First-principles data

## C28H28N2O8 in P-1
r2SCAN+rVV10 results
hull distance: 187 meV/atom
atomisation energy per atom: 5.03 eV/atom
mass per unit volume: 1.43 g/cc

## VHgAsO6 in P312, No. 149
DFT (r2SCAN) results
principal EFG component V_zz at the O site: -6.93 ×10²¹ V/m²
EFG asymmetry parameter η at the O site: 0.93
modulus of the oxygen nuclear quadrupole coupling e²Qq/h: 4.29 MHz
highest NQR transition frequency for O: 1.15 MHz

## YIn3S6 in P21/m
DFT (r2SCAN) results
heat of formation: -1.15 eV/atom

## Ga2PdPtZr2 in P-6m2, No. 187, (11-20) face, film 4.5 angstroms in thickness
DFT (r2SCAN) results
D(E) averaged from about 0.2 eV below to about 0.2 eV above E_F: 0.949 states/eV per atom

## NiMoTaB2 in Imm2, No. 44
DFT (r2SCAN) results
heat of formation: -0.65 eV/atom

## Ga5CuPd in C2/c, No. 15
DFT (r2SCAN) results
mean atoms-in-molecules (AIM) basin volume for Pd: 19.4 Å3
mean atoms-in-molecules (AIM) basin volume for Cu: 15.2 Å3
mean atoms-in-molecules (AIM) basin volume for Ga: 16.2 Å3

## AlHfOxNy glass (Al:Hf = 50:50, O:N = 82:18)
r2SCAN+rVV10 results
remark: a learned potential made the glass
harmonic heat capacity at 100 K: 0.132 kJ/(kg K)
harmonic heat capacity at 150 K: 0.206 kJ/(kg K)
harmonic heat capacity at 200 K: 0.269 kJ/(kg K)
harmonic heat capacity at 250 K: 0.319 kJ/(kg K)
harmonic heat capacity at room temperature: 0.357 kJ/(kg K)
harmonic heat capacity at 400 K: 0.408 kJ/(kg K)

## ScAsSe3 in P2_1/m, No. 11
PET-OMAD-S+D3(BJ) (machine-learned potential) results
heat of formation: -0.88 eV/atom

## MgBa4Si2N6 in Fddd, No. 70, at 300 kelvin
DFT (r2SCAN) results
third-order force as a percentage of the second-order force for classical thermal displacements: 15
four-phonon scattering as a percentage of all scattering of heat-carrying phonons: 11
wave-like tunneling share of κ_L in percent: 11

## CsRbThBaS4 in P2/m, on the lattice of CsRbThPbS4
hybrid DFT (HSE06) results
average nearest-neighbour interatomic distance: 2.970 angstrom
mean bond length between the Ba site and its 6 nearest neighbours: 3.080 angstrom

## Sn2InCsF8 in P-1, No. 2
DFT (r2SCAN) results
5s orbital population per Sn atom (occupied states): 1.7
band center ε_5s − E_VBM of occupied Sn states: -2.89 eV
5p orbital population per Sn atom (occupied states): 0.9
band center ε_5p − E_VBM of occupied Sn states: -3.14 eV
2p orbital population per F atom (occupied states): 5.6
band center ε_2p − E_VBM of occupied F states: -3.63 eV

## CeO2(111)/hexagonal BN(0001) junction
r2SCAN+rVV10 results
interface separation energy: 0.36 J m⁻²
shortest film–substrate distance: 1.56 angstrom
interface dipole potential step ΔV: -0.67 eV

## FeHf2 in I4/mcm, No. 140
DFT (r2SCAN) results
AFM–PM transition temperature T_N: 107 K
molecular-field ordering temperature: 132 K
magnon bandwidth W: 81 meV
maximum spin-wave velocity: 32 km s⁻¹
magnon velocity (minimum): 25 km s⁻¹

## Tl2TeI4Cl2 in C2/m, No. 12
r2SCAN+rVV10 shifted to the HSE06 gap results
refractive index at 589 nm for light polarized almost perpendicular to the bc plane: 2.57
index of refraction at 589 nm for light polarized 6° from the c-axis: 3.37
refractive index n along [010] at λ = 589 nm: 3.44

## NaLi2TaO4 in I-42m
r2SCAN shifted to the HSE06 gap results
long-wavelength index of refraction: 1.76
optical dielectric constant: 3.09
refractive index n (λ = 589 nm): 1.78
double refraction at long wavelengths: 0.000
optical birefringence at 589 nm: 0.001
Abbe number V_d: 47

## Ba4Ag3Ga in Pmm2
DFT (r2SCAN) results
single-crystal elastic constant C44: 12.9 GPa
single-crystal elastic constant C55: 9.9 GPa
single-crystal elastic constant C66: 10.0 GPa

## La2Rh2Sb in P4/mbm
DFT (r2SCAN) results
mean atoms-in-molecules (AIM) basin volume for La: 21.1 Å3
mean atoms-in-molecules (AIM) basin volume for Rh: 22.5 Å3
mean atoms-in-molecules (AIM) basin volume for Sb: 29.1 Å3

## NbRuSr4O8 in Cmmm, No. 65
DFT (r2SCAN) results
density of states effective mass for electrons: 5.9 m₀
effective density of states in the conduction band at room temperature: 3.6e+20 cm⁻³
energy distance to the next-lowest conduction band with the same spin orientation: 1.34 eV
hole effective mass m_h*: 1.9 m₀
hole density-of-states effective mass: 2.6 m₀
N_v at room temperature: 1.1e+20 cm⁻³

## TaBaN2 in R-3m, No. 166
DFT (r2SCAN) results
lowest zone-center optical phonon frequency (negative if imaginary): 58.33 1/cm

## Cr4InAgSe8 in F-43m, No. 216, at 300 kelvin
DFT (r2SCAN) results
median MFP of heat-carrying phonons: 120 nm
median group velocity v_g of the heat carriers: 2.1 km s⁻¹
median τ_ph (heat carriers): 42 ps

## SnGeSSe in Pm, No. 6, under +2.25% shear between [100] and [001]
rev-vdW-DF2 results
average electron effective mass: 0.25 m₀

## Ba5TlI4 in I4/m, No. 87
r2SCAN+rVV10 results
principal EFG component V_zz at the Tl site: 9.81 ×10²¹ V/m²
EFG asymmetry parameter η at the Tl site: 0.00
principal EFG component V_zz at the I site: -2.69 ×10²¹ V/m²
EFG asymmetry parameter η at the I site: 0.92
modulus of the iodine nuclear quadrupole coupling e²Qq/h: 44.7 MHz
highest NQR transition frequency for I: 12.0 MHz

## B20 CoSi in P2_13, No. 198
DFT (r2SCAN) results
fraction of the positive contribution to thermal expansion canceled by modes with negative Grüneisen parameters at room temperature (r2SCAN): 0.00 %
mean linear thermal expansion coefficient at room temperature within the full quasi-harmonic approximation (r2SCAN): 9.0 ppm/K
high-temperature limit of αK_T calculated with r²SCAN: 7.25 MPa/K
observed: linear thermal expansion coefficient 9.8 10⁻⁶/K (300 K, dilatometry)

## SnNi6Ta in P4/mmm, No. 123, biaxial ε_∥ = +2%, (110) plane
PET-OMat-S (machine-learned potential) results
lowest zone-center optical phonon frequency (negative if imaginary): 101.1 1/cm

## ZrHfAs in Pnma, No. 62
DFT (r2SCAN) results
4p orbital population per As atom (occupied states): 3.7
barycentre of the filled part of the As 4p band referenced to the Fermi energy: -4.08 eV

## C6H4N3Cl in P-1, No. 2
r2SCAN+rVV10 results
hull distance: 349 meV/atom
atomisation energy per atom: 5.05 eV/atom
mass per unit volume: 1.78 g/cc

## ordered Ga0.5Al0.5N in R-3m, No. 166, uniaxial strain ∥ [11-20]: +2.4%
hybrid DFT (HSE06) results
calculated smallest direct gap: 3.926 eV

## RuSe3O9 in Cc, No. 9
DFT (r2SCAN) results
principal EFG component V_zz at the Ru site: 14.5 ×10²¹ V/m²
EFG asymmetry parameter η at the Ru site: 0.36
modulus of the ruthenium nuclear quadrupole coupling e²Qq/h: 161 MHz
highest NQR transition frequency for Ru: 47.2 MHz

## InNi3 in P6_3/mmc, No. 194
BLYP results
net spin moment: 0.13 Bohr magnetons per atom

## Nb3CoSe6 in P6_322, No. 182
DFT (r2SCAN) results
heat of formation: -0.93 eV/atom

## RuTi3Bi6O18 in P1, No. 1
DFT (r2SCAN) results
spin polarization P of the electric current: 100 %

## Si, Si-vacancy-assisted migration of Si-site Ga, q = -1, unpaired electrons: 2
RPA+ on HSE06's orbitals results
remark: HSE06's gap at that k-point is only 0.30 eV in one structure, and the RPA is unsure at small gaps; The program warned of gap_may_close and lost_moment; this method missed its lab check
ΔE_m for three-dimensional migration: 1.24 eV